Simulation summary

According to PET-OMAD-S (machine-learned potential), zinc-blende aluminum arsenide (AlAs) has a coefficient of linear expansion at 300 K averaged over the three principal axes of 3.904 ppm/K, a Gruneisen gamma at 300 K of 0.492, an isobaric heat capacity at 300 K of 44.38 J/(mol K) and an entropy S at T = 298.15 K of 56.20 J/(mol K). In the lab, it shows a linear thermal expansion coefficient of 5.2 10⁻⁶/K (sphalerite, 300 to 1100 K, mean, from lattice parameter data), a Grüneisen parameter of 0.66 (high-temperature value, thermal expansion), a heat capacity of 43.2 J/(mol K) (300 K, handbook value) and a standard entropy of 60.25 J/(mol K) (298.15 K).
According to PBEsol, harmonic, at constant volume, Sc2CSb in P6_3/mmc has a vibrational heat capacity at 298 K from PBEsol harmonic phonon calculations of 84.8 J/(mol K).
According to DFT (PBEsol), alpha-chromium (Cr) (pressure: 4 GPa) has a coefficient of linear expansion at 300 K averaged over the three principal axes of 5.858 ppm/K, a Gruneisen gamma at 300 K of 1.577, an isobaric heat capacity at 300 K of 22.39 J/(mol K) and an entropy S at T = 298.15 K of 21.61 J/(mol K). Experimentally, Cr (Im-3m) at ambient pressure has a linear thermal expansion coefficient of 6.2 10⁻⁶/K (298 K, wrought) and a standard entropy of 23.77 J/(mol K). Experimentally, Cr (bcc, Im-3m) at ambient pressure has a Grüneisen parameter of 1.5 and a heat capacity of 23.9 J/(mol K) (298 K).
At the PBEsol, harmonic, at constant volume level, Ca4Rh6TlP6 in Im-3m shows a vibrational heat capacity at 298 K from PBEsol harmonic phonon calculations of 386 J/(mol K).
At the DFT (PBEsol) level, CdZn2Se3 in I-4m2 shows a minimum optical phonon frequency ω_min at the Γ point (imaginary modes negative) of 47.56 cm⁻¹, a coefficient of linear expansion at 300 K averaged over the three principal axes of 6.379 ppm/K, a Gruneisen gamma at 300 K of 0.706, an isobaric heat capacity at 300 K of 143.40 J/(mol K) and an entropy S at T = 298.15 K of 231.54 J/(mol K).
According to self-consistent phonons (a learned potential corrected by r²SCAN, on DFT's structure as the potential relaxed it when warm), Mg3Sb2 in P-3m1 (temperature: 600) has a S_vib (600 K, SCPH, r2SCAN-corrected MLIP) of 267.0 J/(mol K) and an onset temperature of phonon stability (SCPH, ML potential corrected to r²SCAN) of 0.0 K.
According to DFT (PBEsol), antifluorite lithium telluride (Li2Te) has a minimum optical phonon frequency ω_min at the Γ point (imaginary modes negative) of 260.7 cm⁻¹, a coefficient of linear expansion at 300 K averaged over the three principal axes of 23.71 ppm/K, a Gruneisen gamma at 300 K of 1.174, an isobaric heat capacity at 300 K of 68.82 J/(mol K) and an entropy S at T = 298.15 K of 88.86 J/(mol K).
At the r²SCAN with the coupling to phonons level, LaAl2Ge2 in P-3m1 shows an electronic specific heat coefficient γ calculated with r2SCAN of 5.71 mJ/(mol K²). In the lab, it shows a Sommerfeld coefficient of 5 mJ/(mol K²) (below about 8 K, from the heat capacity).